Calculated properties

crystal, space group, system, method, remark, result, measured
Sr2Bi2O7, Imma, -, r2SCAN, -, u_rms(O) along a at 298 K 0.088 angstrom; √⟨u_b²⟩ of O at 298 K 0.107 angstrom; O c-axis RMS displacement at 298 K 0.093 angstrom, -
Cu2InSi, P2_1/m, -, r2SCAN, -, absorptive part of the interband relative permittivity at 0.5 eV 71; absorptive part of the interband relative permittivity at 0.75 eV 49; absorptive part of the interband relative permittivity at 1 eV 41; absorptive part of the interband relative permittivity at 1.25 eV 36; absorptive part of the interband relative permittivity at 1.5 eV 34; absorptive part of the interband relative permittivity at 2 eV 24, -
Cs2Gd7SiCl18, R-3, -, r²SCAN+rVV10, -, V_zz(Cs) -1.02 ×10²¹ V/m²; cesium electric field gradient (EFG) asymmetry parameter 0.25; Cs quadrupolar coupling constant C_Q (absolute value) 0.084 MHz; Cs NQR frequency ν_NQR (highest line) 0.018 MHz; V_zz(Si) 0.55 ×10²¹ V/m²; silicon electric field gradient (EFG) asymmetry parameter 0.25, -
Sr3SnTe4, P4/mmm, -, r²SCAN with spin–orbit coupling, "The undoped crystal's own electrons and holes change the coefficient by 10 μV/K or more up to 10¹⁸ per cm³ at 900 K, and the second set's often at heavier doping and lower temperature too. Those values hang on the gap, and on giving electrons and holes the same relaxation time. r2SCAN usually makes a gap too narrow. HSE06 gives these bands a gap of 1.06 eV", intrinsic S at 600 K 34 uV/K; intrinsic S at 900 K -14 uV/K, -
GaMoO2, C2/m, -, r2SCAN, -, ΔE_f -1.62 eV atom⁻¹, -
Ca4NiO6, R-3c, "Li on Ca's site, site 6a at 0 0 0.25", r²SCAN with HSE06 band edges, -, unpaired electron count at charge +1 0.00; unpaired electron count at charge 0 1; unpaired electron count at charge -1 0.00, -
LiSr2O6I, R-3, -, r2SCAN, -, lowest q = 0 optical phonon frequency ν_opt (minus sign if imaginary) 30.39 1/cm; average electronic part of the relative permittivity 3.358; orientationally averaged refractive index in the long-wavelength limit 1.833; optical birefringence (extraordinary minus ordinary) -0.004, -
Tl2NpBr6, P-31m, -, r²SCAN+rVV10 shifted to the HSE06 gap, -, long-wavelength limit of the optical refractive index n_∞ 1.95; electronic contribution to the dielectric constant 3.79; refractive index n (λ = 589 nm) 2.02; Δn(λ → ∞) 0.097; birefringence at 589 nm 0.124; absorption threshold for vertical transitions at α = 1 μm⁻¹ 2.61 eV, -
P63/mmc MoSe2(0001) on Pnnm RuSb2(010), -, -, r²SCAN+rVV10 with HSE06 band edges, -, band offset VBM(MoSe2) − VBM(RuSb2) 0.04 eV; band offset CBM(MoSe2) − CBM(RuSb2) 0.92 eV, -
SrMgAu, Pnma, -, r2SCAN, -, first-neighbor distance r(Mg–Au) 2.83 angstrom; first-neighbor distance r(Sr–Au) 3.25 angstrom, -
Zr2Mn3Ni, R-3m, (21-31) surface, r2SCAN, -, E_surf 2.08 J/m2, -
NaInAl2Br8, P-3m1, -, r²SCAN+rVV10, -, conduction-band effective mass 0.47 m_0, -
Ca2ScWO6, C2/m, -, SevenNet-l3i5 (machine-learned potential), -, K_0 144 GPa, -
P6422 TaSi2(0001) on P-1 In4Sn3O12(001), -, -, r²SCAN+rVV10 with HSE06 band edges, this method failed a lab check: a barrier's change between two metals on one substrate, φ_Bn -0.449 eV; φ_Bp 3.23 eV, -
ScInSe2, P6_3/mmc, "+2% biaxial strain in the (0001) plane, other dimensions held", HSE06, -, lowest q = 0 optical phonon frequency ν_opt (minus sign if imaginary) 32.87 1/cm, -
IrP2, P21/c, -, r²SCAN+rVV10, -, ρ_calc 9.27 g/cc; formation energy ΔE_cp relative to the most competing phases -144 meV per atom; cohesive energy 5.72 eV atom⁻¹, density = 9.325 g/cm³ (x-ray)
AgCN, R3m, -, r²SCAN+rVV10, no self-trapped carrier was found, self-trapping energy of the hole polaron 0.00 eV, -
ordered In0.75Ga0.25Bi, P-43m, "Sn substitutional on Ga, 1 in 4", r²SCAN+SOC, doubtful: it includes the strain energy of another functional's geometry, ΔE_sub 0.02 eV, -
Cu2MgSiSe3S, Cm, -, r2SCAN, -, maximum phonon frequency 487 1/cm; highest zone-centre LO frequency 487 1/cm; first moment of the normalized phonon density of states 197 1/cm; Debye temperature Θ_D based on the mean phonon frequency ⟨ω⟩ 377 K; width of the largest phonon bandgap 59 1/cm; vibrational zero-point energy 36.6 meV per atom, -
Li3PaPu2S6, C2/m, -, r2SCAN, -, "plasma energy 0.68 eV; rms electron group velocity at E_F 0.86 ×10⁵ m/s; ρλ 102 ×10⁻¹⁶ Ω m²; minimum plasma energy ħω_p 0.46 eV; ω_p,max 0.79 eV; ρλ product along the best axis 73.3 ×10⁻¹⁶ Ω m²", -
Cs2Cd2SSe2, C2/m, -2% biaxial strain in the (100) plane, PBEsol, -, lowest q = 0 optical phonon frequency ν_opt (minus sign if imaginary) 27.87 1/cm, -
Sc2GeO5, C2/c, +2% uniaxial strain along [010], r2SCAN, without LO-TO splitting, highest phonon wavenumber at q = 0 (without LO–TO splitting) 835 1/cm, -
MgZn3Se4, I-42m, interstitial Se, r²SCAN with HSE06 band edges, -, (2+/+) thermodynamic transition level above the valence band edge 0.19 eV; (2+/+) thermodynamic transition level below the conduction band edge 2.49 eV; (+/0) thermodynamic transition level above the valence band edge 0.39 eV; donor ionization energy (+/0) 2.28 eV, -
Al2BiSb, I-42d, Bi-on-Al antisite, r²SCAN+rVV10 with HSE06 band edges, further charges may be stable, unpaired electron count at charge +1 1; unpaired electron count at charge 0 0.00, -
pyrochlore-type La2Zr2O7, -, -2% biaxial strain in the (001) plane, PBEsol, -, hole eff. mass (directional harmonic avg.) 0.801 m_0; strain energy 10.84 meV per atom; direction-averaged in-plane stress σ_ip (positive for tension) -6.287 GPa, -
Li2SnI6, R-3, -, PET-OMAD-S+D3(BJ) (machine-learned potential), -, volume 30.2 A^3/atom, -
amorphous Si39Ge31Te30, -, -, r²SCAN with HSE06's shift, a learned potential made the glass, n(1550 nm) 4.400, -
C10H8Br2CuN2, C2/c, -, HSE06, -, max abs(m) in Cu atomic spheres 0.66 μB, -
NiTe2, Pnnm, -, optB88-vdW, -, volume 24.0 A^3/atom, NiTe2 (P-3m1): volume = 22.94 Å³/atom (diffraction)
MgMnPt2, I4/mmm, -, r2SCAN, -, ρ × λ (worst axis) 24.9 ×10⁻¹⁶ Ω m², -
C13H8CuF3N2Se, C2/m, -, HSE06, -, calculated minimum direct energy gap 1.83 eV; bandgap calculated with spin–orbit coupling (SOC) 1.82 eV, -
ZrSnO4, C2/c, -, PBEsol, -, volume 11.4 A^3/atom, -